According to lab measurements, BeTa2 (CuAl2 type, I4/mcm, Z = 4) has a unit cell volume of 174 Å³. According to lab measurements, Li3BO3 (P21/c, Z = 4, diffraction) has a unit cell volume of 244.6 Å³. According to lab measurements, Ga3Lu (Cu3Au type, Pm-3m, 4 atoms per cell) has a unit cell volume of 73.56 Å³. In the laboratory, Au2AlZr3 (Ti2Ni type, Fd-3m, Z = 16, sample almost single phase, X-ray powder diffraction) shows a unit cell volume of 1847 Å³. According to lab measurements, C7H5N (C2/c, Z = 4, 123 K, diffraction) has a unit cell volume of 564 Å³. According to lab measurements, Zr2Co21B6 (Fm-3m, 116 atoms per cell, diffraction) has a unit cell volume of 1190 Å³. According to lab measurements, C10H8Br2CdN2 (C2/c, 92 atoms per cell, 294 K, diffraction) has a unit cell volume of 1155 Å³. In the laboratory, CdRh2O4 (Fd-3m, 56 atoms per cell, powder, diffraction) shows a unit cell volume of 665.3 Å³. According to lab measurements, LiBH4O4 (Pbca, Z = 8, diffraction) has a unit cell volume of 623.7 Å³. In the laboratory, Ba2EuCl7 (P21/c, 40 atoms per cell, 293 K, diffraction) shows a unit cell volume of 1120 Å³. According to lab measurements, C6H15P2O10N3 (P21, 72 atoms per cell, 293 K, diffraction) has a unit cell volume of 668.7 Å³. In the laboratory, HgTe (zincblende, F-43m, 8 atoms per cell, 300 K) shows a unit cell volume of 270 Å³.